DFT results

r2SCAN, harmonic run on monoclinic Ag2GaTe3 [Cc, No. 9] finished: ratio of the frequencies just above and just below the lowest phonon gap in r2SCAN (1 for a gapless spectrum) = 1.19, zero-point energy EZP from r2SCAN phonons = 19.9 meV/atom, S_vib(298 K, r2SCAN) = 277.8 J/(mol K)
PBEsol+DMFT run on monoclinic Cr4CP3 [C2, No. 5], pressure: 4 GPa finished: linear specific heat coefficient γ = 15.864 mJ/(mol K²)
r2SCAN run on hexagonal Yb4OCl6 [P63mc, No. 186] finished: 50 K vibrational entropy = 68 J/(mol K), 100 K vibrational entropy = 170 J/(mol K), 200 K vibrational entropy = 322 J/(mol K), 298 K vibrational entropy = 422 J/(mol K), 600 K vibrational entropy = 607 J/(mol K), 1000 K vibrational entropy = 746 J/(mol K)
r2SCAN+rVV10 run on amorphous Si-Se-Ge (30 at.% Se and 20 at.% Ge, balance Si) (remark: a learned potential made the glass) finished: vibrational entropy (300 K) = 3.50 k_B per atom, energy of zero-point motion = 44.6 meV/atom
r2SCAN run on orthorhombic La2RhGe3 [Fmmm, No. 69] finished: E above hull = 0.0 meV/atom, atomisation energy per atom = 5.12 eV/atom, D(EF) = 0.27 per eV per atom, bare electronic specific heat coefficient γ = 3.78 mJ/(mol K²), D_calc = 7.23 g/cc
r2SCAN+U run on triclinic SrCaCo(PO4)2 [P-1, No. 2] finished: CV,m at 50 K = 39 J/(mol K), CV,m at 100 K = 100 J/(mol K), CV,m at 200 K = 178 J/(mol K), CV,m at 298 K = 224 J/(mol K), CV,m at 600 K = 286 J/(mol K), CV,m at 1000 K = 308 J/(mol K)
r2SCAN run on tetragonal Sc3Ga2Ge3 [I4cm, No. 108] finished: E above hull = 35 meV/atom, atomisation energy per atom = 4.33 eV/atom, D(EF) = 0.45 per eV per atom, bare electronic specific heat coefficient γ = 8.40 mJ/(mol K²), D_calc = 5.61 g/cc
r2SCAN run on monoclinic SrB2O4 [P21/c, No. 14] finished: CV,m at 50 K = 11.9 J/(mol K), CV,m at 100 K = 32.9 J/(mol K), CV,m at 200 K = 68.6 J/(mol K), CV,m at 298 K = 97.3 J/(mol K), CV,m at 600 K = 144.2 J/(mol K), CV,m at 1000 K = 162.4 J/(mol K)
r2SCAN run on monoclinic YScNi [C2/m, No. 12] finished: E above hull = 51 meV/atom, atomisation energy per atom = 4.53 eV/atom, D(EF) = 0.81 per eV per atom, bare electronic specific heat coefficient γ = 5.73 mJ/(mol K²), D_calc = 4.80 g/cc
r2SCAN run on orthorhombic Sc3CuO [Cmcm, No. 63] finished: CV,m at 50 K = 20.5 J/(mol K), CV,m at 100 K = 61.0 J/(mol K), CV,m at 200 K = 100.0 J/(mol K), CV,m at 298 K = 112.5 J/(mol K), CV,m at 600 K = 121.5 J/(mol K), CV,m at 1000 K = 123.5 J/(mol K)
r2SCAN+DMFT at 600 K with a fixed double counting, paramagnetic run on tetragonal Nb5Se4 [I4/m, No. 87] finished: energy gap from paramagnetic DMFT = 0.0 eV, DMFT quasiparticle mass enhancement m*/mb = 1.12, γ per formula unit (DMFT) = 12.2 mJ/(mol K²), maximum DMFT instantaneous local moment √⟨m_z²⟩ = 1.68 μB, largest long-lived local moment along one axis in paramagnetic DMFT = 0.12 μB [measured: band gap 0 eV (a metal, no gap), Sommerfeld coefficient 18.09 mJ/(mol K²) (at a low temperature, by heat capacity, on a polycrystal)]
r2SCAN run on trigonal SrIr2P2 [P3221, No. 154] finished: 50 K vibrational entropy = 14.5 J/(mol K), 100 K vibrational entropy = 48.0 J/(mol K), 200 K vibrational entropy = 105.5 J/(mol K), 298 K vibrational entropy = 147.0 J/(mol K), 600 K vibrational entropy = 229.0 J/(mol K), 1000 K vibrational entropy = 291.5 J/(mol K)
PBEsol+DMFT run on hexagonal Co3Ni(10-10) slab [P63/mmc, No. 194], thickness t = 8.5 Å finished: linear specific heat coefficient γ = 90.52 mJ/(mol K²)
r2SCAN run on tetragonal Sr2Cu3InSn4 [P-4m2, No. 115] finished: E above hull = 22 meV/atom, atomisation energy per atom = 3.44 eV/atom, D(EF) = 0.30 per eV per atom, bare electronic specific heat coefficient γ = 7.1 mJ/(mol K²), D_calc = 6.74 g/cc, energy of formation including the spin-orbit interaction = -0.365 eV/atom
r2SCAN run on tetragonal Sr2CuZn4Ga3 [P-4m2, No. 115] finished: E above hull = 54 meV/atom, atomisation energy per atom = 2.52 eV/atom, D(EF) = 0.40 per eV per atom, bare electronic specific heat coefficient γ = 9.4 mJ/(mol K²), D_calc = 5.95 g/cc
r2SCAN run on tetragonal La2Hf2O5S2 [I4/mmm, No. 139] finished: CV,m at 50 K = 44 J/(mol K), CV,m at 100 K = 118 J/(mol K), CV,m at 200 K = 197 J/(mol K), CV,m at 298 K = 230 J/(mol K), CV,m at 600 K = 261 J/(mol K), CV,m at 1000 K = 270 J/(mol K)
PBEsol+DMFT run on tetragonal SrNbIr(100) slab [P4/nmm, No. 129], thickness t = 6.8 Å finished: linear specific heat coefficient γ = 16.065 mJ/(mol K²)
r2SCAN run on rhombohedral Ag4ZnAl2 [R-3m, No. 166] finished: E above hull = 76 meV/atom, atomisation energy per atom = 2.85 eV/atom, D(EF) = 0.26 per eV per atom, bare electronic specific heat coefficient γ = 4.34 mJ/(mol K²), D_calc = 7.62 g/cc
r2SCAN, quasi-harmonic to first order, at constant pressure, with the electrons' part, if any run on ZrSn3O8 [Pmmm] finished: heat capacity at constant pressure at 300 K (r2SCAN) = 226 J/(mol K)
r2SCAN run on cubic Dy4RhCd [F-43m, No. 216] finished: E above hull = 0.0 meV/atom, D(EF) = 0.74 per eV per atom, bare electronic specific heat coefficient γ = 10.50 mJ/(mol K²), D_calc = 9.32 g/cc
r2SCAN run on Sc4Pd2Zn [R-3m] finished: E above hull = 83 meV/atom, atomisation energy per atom = 4.26 eV/atom, D(EF) = 0.61 per eV per atom, bare electronic specific heat coefficient γ = 10.08 mJ/(mol K²), D_calc = 5.47 g/cc
r2SCAN run on orthorhombic Hf4PtGa3 [Pmm2, No. 25] finished: E above hull = 45 meV/atom, atomisation energy per atom = 5.67 eV/atom, D(EF) = 0.50 per eV per atom, bare electronic specific heat coefficient γ = 9.44 mJ/(mol K²), D_calc = 12.43 g/cc, energy of formation including the spin-orbit interaction = -0.717 eV/atom
r2SCAN run on Ta4Nb5Rh2 [C2/m] finished: E above hull = 32 meV/atom, atomisation energy per atom = 7.04 eV/atom, D(EF) = 0.59 per eV per atom, bare electronic specific heat coefficient γ = 15.3 mJ/(mol K²), D_calc = 12.25 g/cc, energy of formation including the spin-orbit interaction = -0.233 eV/atom
r2SCAN+rVV10 run on monoclinic Ba5P5I3 [C2/m, No. 12] finished: 50 K vibrational entropy = 112 J/(mol K), 100 K vibrational entropy = 254 J/(mol K), 200 K vibrational entropy = 441 J/(mol K), 298 K vibrational entropy = 560 J/(mol K), 600 K vibrational entropy = 780 J/(mol K), 1000 K vibrational entropy = 944 J/(mol K)
PBEsol+DMFT run on Co2N [Pnnm], +5.4% shear strain between [010] and [100] finished: linear specific heat coefficient γ = 14.844 mJ/(mol K²)
r2SCAN+rVV10 run on amorphous silicon boron oxynitride (Si0.73B0.27O0.369N0.997) (remark: a learned potential made the glass) finished: vibrational entropy (300 K) = 1.198 k_B per atom, energy of zero-point motion = 118 meV/atom
r2SCAN run on Ta2Se3 [P21/m] finished: E above hull = 19 meV/atom, atomisation energy per atom = 5.55 eV/atom, D(EF) = 0.38 per eV per atom, bare electronic specific heat coefficient γ = 4.50 mJ/(mol K²), D_calc = 9.77 g/cc, energy of formation including the spin-orbit interaction = -0.851 eV/atom [measured: density 10.04 g/cm³ (Mo2S3 type, X-ray density, X-ray diffraction)]
PBEsol run on trigonal TiTaN2 [P-3m1, No. 164] finished: minimum optical phonon frequency ω_min at the Γ point (imaginary modes negative) = 194.8 cm^-1, coefficient of linear expansion at 300 K averaged over the three principal axes = 6.385 ×10⁻⁶ K⁻¹, linear thermal expansion coefficient perpendicular to the c axis at 300 K = 8.727 ×10⁻⁶ K⁻¹, linear thermal expansion coefficient parallel to the c axis at 300 K = 1.700 ×10⁻⁶ K⁻¹, heat-capacity-weighted average of the mode Grüneisen parameters at 300 K = 1.855, isobaric heat capacity Cp at T = 300 K = 78.96 J/(mol K)
r2SCAN run on hexagonal Sc3Pt2Ga3 [P-62m, No. 189] finished: E above hull = 92 meV/atom, atomisation energy per atom = 4.95 eV/atom, D(EF) = 0.52 per eV per atom, bare electronic specific heat coefficient γ = 9.92 mJ/(mol K²), D_calc = 8.38 g/cc, energy of formation including the spin-orbit interaction = -0.945 eV/atom
r2SCAN run on triclinic CaSn2O5 [P-1, No. 2] finished: CV,m at 50 K = 22.4 J/(mol K), CV,m at 100 K = 63.2 J/(mol K), CV,m at 200 K = 121.6 J/(mol K), CV,m at 298 K = 153.6 J/(mol K), CV,m at 600 K = 185.6 J/(mol K), CV,m at 1000 K = 194.4 J/(mol K)
PBEsol+DMFT run on MgYCo3Cu [R3m] finished: linear specific heat coefficient γ = 92.94 mJ/(mol K²)
r2SCAN run on AuAl with indium occupying 1 out of 12 aluminum sites finished: relative formation volume = 1.89 %, enthalpy of formation from the elements = -0.3854 eV/atom, decomposition energy (compound minus competing phases) = 0.0081 eV/atom